DFT (r2SCAN) predicts that AlCuF4 [P21/c] has an average volume per atom of 12.7 A^3/atom. MS-PBEl predicts that SnPtSc [F-43m] has an average volume per atom of 21.7 A^3/atom. As measured, SnPtSc (P-62c) has a volume of 19.13 Å³/atom (diffraction). SOGGA11 gives Al5Mo [Amm2] an average volume per atom of 15.9 A^3/atom. As measured, Al5Mo (R-3c) has a volume of 15.47 Å³/atom (diffraction). OFR2 gives PtAlMn2 [P4/mmm] (remark: not the ground state) an average volume per atom of 13.9 A^3/atom. DFT-PBEsol predicts that Pd12NbZrSb2 [I4/mmm] has an average volume per atom of 15.6 A^3/atom. vdW-DF-cx predicts that Al2CaGe2 [P-3m1] has an average volume per atom of 21.2 A^3/atom. Experiment gives it a volume of 21.68 Å³/atom (293 K, diffraction). DFT (r2SCAN) gives YAu2 [I4/mmm] an average volume per atom of 20.9 A^3/atom. DFT (r2SCAN) gives RuMg [P4/nmm] an average volume per atom of 16.5 A^3/atom. DFT (r2SCAN) predicts that Na4Sc3TcO8 [R-3m] has an average volume per atom of 11.4 A^3/atom. PET-OMat-S (machine-learned potential) gives InCuPd [P-6m2] an average volume per atom of 16.4 A^3/atom. r²SCAN+rVV10 predicts that C13H8BrClFNO [P-1] has an average volume per atom of 11.3 A^3/atom. DFT (LDA) predicts that Ni2CoGe [P4/mmm] has an average volume per atom of 10.6 A^3/atom.